Computed values

* TlBiSnTe3 (No. 11): r2SCAN+rVV10 mean Bader basin volume (Tl) 32.2 Å³, mean Bader basin volume (Bi) 26.1 Å³, mean Bader basin volume (Sn) 27.0 Å³, mean Bader basin volume (Te) 41.0 Å³
* BaSn2 (No. 164): r2SCAN + SOC (remark: The undoped crystal's own electrons and holes change the coefficient by 10 μV/K or more up to 10¹⁹ per cm³ at 300 K, up to 10²⁰ at 600 K and up to 10²⁰ at 900 K, and the second set's often at heavier doping and lower temperature too. Those values, of which some even have their sign reversed, hang on the overlap, and on giving electrons and holes the same relaxation time. r2SCAN can close a real gap. HSE06 gives these bands no gap) undoped conductivity over relaxation time (300 K) 5.8 ×10¹⁸ per Ω m s, undoped conductivity over relaxation time (600 K) 13 ×10¹⁸ per Ω m s, undoped conductivity over relaxation time (900 K) 21 ×10¹⁸ per Ω m s
* PtSbS (No. 198), tellurium-on-sulfur substitution (Te_S), 1 in 8: r²SCAN lattice constant a 6.295 Å, mean distance from the doped site to its 4 nearest neighbours 2.700 Å, change in volume per atom 2.539 %
* Sc3CuAl2 (No. 123): PBEsol bulk modulus 86 GPa
* CoNi3Mn2 (P3m1): r²SCAN lowest optical phonon at the zone centre (negative if imaginary) 61.18 cm⁻¹
* Y5Ga2 (No. 15): r²SCAN states at the Fermi level per eV per atom of its element (Y 4d) 0.51, states at the Fermi level per eV per atom of its element (Ga 4s) 0.007, states at the Fermi level per eV per atom of its element (Ga 4p) 0.13
* Cs2TlMnCl6, (110) slab, about 8 Å thick (on the ordered crystal's own axes), with I for the outermost Cl: LDA (remark: doubtful: the smearing may have much effect on the result) net magnetic moment 0.4 μB/atom
* Cu4ZnIn (No. 216): r²SCAN interband ε2 (0.5 eV) 105, interband ε2 (0.75 eV) 19, interband ε2 (1 eV) 6.7, interband ε2 (1.25 eV) 4.3, interband ε2 (1.5 eV) 13, interband ε2 (2 eV) 15
* argyrodite-type Ag7AsS6: MS2 formation energy 0.0 eV/atom; vs expt.: formation enthalpy = -201 kJ/mol, or -0.149 eV per atom (by electromotive force measurements)
* SrCaB2O5 (No. 61): r²SCAN distance to the next valence band 0.00 eV
* Ag4MnTe4 (No. 121): r2SCAN+rVV10 electrons per atom (filled shells, Ag 4d) 9.8, band centre from the Fermi level (filled shells, Ag 4d) -4.22 eV, electrons per atom (filled shells, Mn 3d) 5.5, band centre from the Fermi level (filled shells, Mn 3d) -3.14 eV, electrons per atom (filled shells, Te 5s) 1.8, band centre from the Fermi level (filled shells, Te 5s) -11.24 eV
* ordered zinc-blende SiGe (No. 216), cobalt diffusing interstitially, neutral, unpaired electrons: 1: HSE06 (remark: The lowest form's or the saddle's largest moves, in the smaller cell and then in HSE06, add up to over 0.8 Å, so HSE06's value is less sure; In HSE06 the form with 3 unpaired electrons is 0.11 eV lower, and its own barrier is 0.89 eV) migration barrier (in all three dimensions) 0.29 eV